| compound | symmetry | case | functional | remark | result | expt. |
|---|---|---|---|---|---|---|
| Sn5Rh3La2 | Ibam | - | r²SCAN | - | average vibrational frequency of the lanthanum atoms 94 cm-1; average vibrational frequency of the rhodium atoms 137 cm-1; average vibrational frequency of the tin atoms 129 cm-1 | - |
| SrCuSeF | P4/nmm | - | r²SCAN | - | non-SOC r2SCAN band gap 1.75 eV | SrCuSeF (P4/nmm): optical gap = 2.8 eV (at an unstated temperature, by optical transmission, on a film) |
| Sn2In2Au3 | C2/m | - | r²SCAN | - | density of states at the Fermi level 0.39 per eV per atom | - |
| C6H16N2O7P2Zn | P-1 | - | r2SCAN+rVV10 | - | m*_DOS (electrons) 1.6 m₀; CB effective density of states at 300 K 5.1e+19 cm^-3; gap to the next-higher conduction band 0.44 eV; effective hole mass 4.5 m₀; hole DOS mass m_dh 3.8 m₀; hole effective density of states (Nv) at 300 K 1.8e+20 cm^-3 | - |
| Al5Cr2Hf | I4/mmm | - | r²SCAN | - | average volume of hafnium atoms by Bader partitioning 17.1 Å³; average volume of chromium atoms by Bader partitioning 15.4 Å³; average volume of aluminum atoms by Bader partitioning 15.5 Å³ | - |
| (312)-oriented SrBa4F10 surface | I4/m | outermost layer SrBa4F10, subsurface SrBa4F10, from the bulk band edges | HSE | - | surface electron affinity (EA) -0.6 eV | - |
| a-SiO2/largely crystalline HfO2 with a layer of GdO_x at an areal cation density of 3.6×10¹⁴/cm² | - | - | r²SCAN | a learned potential made the glass; this method failed its lab check | ΔVt -0.266 V; thickness increase 1.327 angstrom; per-cation energy referenced to the corresponding crystalline oxide -0.252 eV | - |
| GaMoVC | P63mc | - | r²SCAN | - | ρ × λ (worst axis) 64.5 ×10⁻¹⁶ Ω m² | - |
| In2Cd3Se3S3 | R3 | - | r2SCAN+rVV10 | - | theoretical band gap E_g 1.3 eV | - |
| PdMnSb4 | P2/m | - | r²SCAN | - | normalized volume derivative of the magnetic moment, (V/M)(dM/dV) 1.42; bulk modulus B 61.9 GPa | - |
| AlAg2BSe4 | I-4 | at 300 K | r²SCAN | - | κ_L 0.74 W/(m K); lattice contribution to thermal conductivity in the isotopically pure limit 0.75 W/(m K); polycrystalline lattice thermal conductivity (100 nm grain size) 0.67 W/(m K); phononic thermal diffusivity 0.44 mm²/s; C_V 1.70 MJ/(m³ K); anharmonic linewidth/frequency (heat-capacity-weighted, %) 4.7 | - |
| Zn3CdS4 | P-43m | - | r2SCAN+rVV10 | - | ρ_calc 4.39 g/cm³; formation energy ΔE_cp relative to the most competing phases 17 meV per atom; cohesive energy E_c 3.24 eV atom⁻¹ | - |
| SiC (110) (F-43m)/tetragonal CuBSe2 (101) | - | - | r2SCAN+rVV10 with HSE06 band edges | - | valence band discontinuity ΔE_v (positive if higher in SiC) -1.30 eV; conduction band discontinuity ΔE_c (positive if higher in SiC) -1.42 eV | - |
| InCuSeS | Cc | Cu on the In site (Cu_In), in the growth that favours it most | r2SCAN with HSE06 band edges | - | defect formation energy of the 0 charge state for E_F at the valence band edge 1.52 eV; defect formation energy of the -1 charge state for E_F at the valence band edge 1.57 eV; defect formation energy of the -2 charge state for E_F at the valence band edge 2.03 eV | - |
| CuAu-ordered AlGaN2 | P-4m2 | substitutional C on the N site (C_N), in the growth that favours it most | r2SCAN with HSE06 band edges | - | defect formation energy of the +2 charge state for E_F at the valence band edge 3.18 eV; defect formation energy of the 0 charge state for E_F at the valence band edge 3.15 eV; defect formation energy of the -1 charge state for E_F at the valence band edge 4.66 eV | - |
| CdCu2SiTeSe3 | Cm | substitutional Cr on the Cu site (Cr_Cu), in the growth that favours it most | r2SCAN with HSE06 band edges | - | defect formation energy at mid-gap 1.45 eV | - |
| (110)-oriented Ba2LiN surface | P42/nmc | outermost layer LiBa, subsurface N | r2SCAN+rVV10 | - | E_vac − E_F 2.2 eV | - |
| AgIrF5 | C2/c | at 300 K | r²SCAN | - | κ_L 0.99 W/(m K); lattice contribution to thermal conductivity in the isotopically pure limit 0.99 W/(m K); polycrystalline lattice thermal conductivity (100 nm grain size) 0.92 W/(m K); phononic thermal diffusivity 0.45 mm²/s; C_V 2.22 MJ/(m³ K); anharmonic linewidth/frequency (heat-capacity-weighted, %) 7.9 | - |
| MnNiS4 | C2/m | - | r2SCAN+rVV10 | - | theoretical E_g (1L) 0.24 eV; theoretical E_g,dir (monolayer) 0.45 eV | - |
| orthorhombic W3Y2O12 | - | - | r2SCAN with independent particles and HSE06's gap, at 589 nm | - | optical birefringence at λ = 589 nm (provided ħω is below the direct bandgap) 0.006; refractive index n at 589 nm (below the direct band gap) 1.72 | - |
| Al3NiMg | Pnma | - | r²SCAN | - | Ni 3d projected DOS at the Fermi level (states/eV per Ni atom) 0.26; Al 3p projected DOS at the Fermi level (states/eV per Al atom) 0.26 | - |
| Mo3SrS4 | P-1 | - | r2SCAN+rVV10 | - | ρ_calc 5.19 g/cm³; cohesive energy E_c 5.18 eV atom⁻¹ | - |
| Rb2HgF6 | Fm-3m | +1.6% uniaxial strain along [001], other dimensions held | r²SCAN | - | mean nearest-neighbour (NN) spacing 2.304 angstrom; shortest Hg–neighbor distance in the first coordination shell 2.084 angstrom; maximum distance from Hg to its first-shell neighbors 2.114 angstrom | - |
| Sc3AsS3 | P21/m | - | PET-MAD-S 1.6 (machine-learned potential) | - | K_0 79 GPa | - |
| HgAg2TlF8 | F222 | - | r²SCAN | - | θ_CW 5.3 K | - |
| CdCuCs2Br6 | I4/mmm | - | r2SCAN+U+rVV10 | - | cesium electric field gradient (V_zz) 0.56 ×10²¹ V/m²; EFG asymmetry parameter η at the Cs site 0.00; magnitude of the Cs quadrupole coupling constant 0.047 MHz; Cs NQR frequency ν_NQR (highest line) 0.010 MHz; copper electric field gradient (V_zz) -10.2 ×10²¹ V/m²; EFG asymmetry parameter η at the Cu site 0.00 | - |
| GaZn8Mg3 | R3m | - | r²SCAN | - | Drude plasma frequency 5.90 eV; RMS Fermi velocity 8.99 ×10⁵ m/s; interconnect figure of merit ρλ 13.9 ×10⁻¹⁶ Ω m²; minimum plasma energy ħω_p 5.88 eV; ω_p,max 5.95 eV; product of resistivity and electron mean free path along the most favourable axis 13.9 ×10⁻¹⁶ Ω m² | - |
| Ir3Rh2Fe3 | Pmmm | - | r²SCAN | - | modulus of rigidity (G) 129 GPa; Young's modulus 330 GPa; ν 0.28; ρ_calc 14.7 g/cm³; bulk modulus B 255 GPa; universal anisotropy 0.65 | - |
| La2MnNiGe4 | Amm2 | - | r²SCAN | - | distance between the nearest nickel and germanium atoms 2.35 angstrom; distance between the nearest manganese and germanium atoms 2.46 angstrom; distance between the nearest lanthanum and germanium atoms 3.17 angstrom | - |
| Ga2GeTe4 | I-4 | - | r2SCAN+rVV10 | - | germanium 4p band centre (filled states only, valence band top at zero) -3.67 eV; 5s orbital population per Te atom (occupied states) 1.7; tellurium 5s band centre (filled states only, valence band top at zero) -11.60 eV; 5p orbital population per Te atom (occupied states) 4.2; tellurium 5p band centre (filled states only, valence band top at zero) -3.11 eV | - |
| Al2Se3 | P21/c | - | r2SCAN+rVV10 | - | effective hole mass m_h along the reciprocal axis a* 1.2 m₀; hole eff. mass (b direction) 15 m₀; hole effective mass along c 25 m₀ | - |
| BeAl2Te4 | I-4 | neutral Xe interstitial, 35-atom cell | GGA-PBEsol | - | theoretical maximum gap around the Fermi energy 0.760 eV; theoretical HOMO-LUMO gap 0.760 eV | - |